Crystal; Symmetry; Case; Functional; Remark; Result; measured
K2SrOsO6; No. 87; 189Os Mössbauer spectroscopy; r2SCAN; -; osmium isomer shift δ_IS (rel. to Ir-189 source) -2.87 mm/s; -
Ca2PaIr2; No. 15; -; r2SCAN; -; "CIE L* 75; a* (CIELAB colour) 1; CIELAB b* (+ yellow, − blue) 1; CIELAB chroma C* 2"; -
Cu3Se2; No. 74; -; r2SCAN; -; volume per atom 18 A^3/atom; Cu3Se2 (P-421m): volume = 17.56 Å³/atom (diffraction)
Sr2SeBr2; C2/m; -; rVV10; -; volume per atom 34 A^3/atom; -
HfPd2Zn2; No. 15; -; r2SCAN; -; D(E_F) 0.35 per eV per atom; -
Bi3AsS6(001) surface; No. 11; terminated by S over Bi and S, from the bulk band edges; r2SCAN+rVV10; -; surface EA 4.8 eV; -
diniobium carbide (Nb2C); No. 62; (011)-oriented surface; r2SCAN; -; work function 3.8 eV; -
ditantalum silicide (Ta2Si); No. 140; -; r2SCAN; -; "elastic compliance sum S11 + S12 at 0 K 2.47 1/TPa; S13 at 0 K -1.05 1/TPa; S33 at 0 K 3.65 1/TPa"; -
AgGa(SO4)2; No. 12; -; r2SCAN; -; volume per atom 12 A^3/atom; -
Ti2WB6; No. 166; -; HISS; without LO-TO splitting; top zone-centre optical mode 918 cm⁻¹; -
Li2SnGeTe4; No. 42; -; PET-OMat-S (machine-learned potential); without LO-TO splitting; top zone-centre optical mode 313 cm⁻¹; -
BaPdTeO6; P312; Pd on Ba's site, in equilibrium with the phases into which the crystal would decompose; r2SCAN with HSE06 band edges; further charges may be stable; "formation energy at the VBM for charge state 0 2.68 eV; formation energy at the VBM for charge state -1 5.06 eV; formation energy at the VBM for charge state -2 8.05 eV"; -
MoNi9In2; P4/mmm; -; r2SCAN; -; formation enthalpy -0.1 eV per atom; -
Y2MgIr4Ge3; No. 115; -; r2SCAN; -; "G 46.9 GPa; E-modulus 128 GPa; ν 0.36; density ρ 11 g/cm^3; incompressibility K 158 GPa; universal elastic anisotropy (A_U) 0.28"; -
CuHg2Be2GaTe6; No. 4; -; r2SCAN+rVV10; -; "G 25 GPa; E-modulus 64 GPa"; -
Ta7Ni; No. 229; under biaxial strain of +2.25% in the (110) plane; EAM (force field); -; volume per atom 18 A^3/atom; -
Y8As4PS3; R-3m; -; r2SCAN; -; ρλ product along the least favorable axis 20.2 ×10⁻¹⁶ Ω m²; -
SmHIBr; R3m; -; HSE06; 4f levels left out; calculated energy band gap 4.1 eV; -
NbCoNiIn; F-43m; -; r2SCAN; -; bulk modulus K 171 GPa; -
Ni9In2GaN3; No. 164; -; LAK; -; electronic density of states near the Fermi level (within about 0.4 eV) 0.372 states/eV per atom; -
SrIn4S7; No. 59; -; r2SCAN+rVV10; -; m_e* 0.29 mₑ; -
ordered AlSb0.25As0.75; No. 215; Mn atom occupying an Al lattice site, at the chemical potential limit most favorable to the defect; r2SCAN+rVV10 with HSE06 band edges; -; "formation energy at the VBM for charge state +2 1.54 eV; formation energy at the VBM for charge state -1 1.71 eV"; -
Al0.375Ga0.625As/Si0.03125Ge0.96875 on Ge(110); -; -; HSE06 + SOC; this method failed a lab check: barrier for electrons; conduction band offset ΔE_c (positive if lower in Al0.375Ga0.625As) -0.262 eV; -
CsNaHfS3; No. 63; -; r2SCAN+rVV10; -; "main component V_zz of the EFG tensor at Cs 9.80 ×10²¹ V/m²; asymmetry parameter of the electric field gradient at Cs 0.21; Cs quadrupolar coupling constant C_Q (absolute value) 0.813 MHz; position of the highest-frequency peak in the cesium NQR spectrum 0.173 MHz; main component V_zz of the EFG tensor at Na -0.21 ×10²¹ V/m²; asymmetry parameter of the electric field gradient at Na 0.95"; -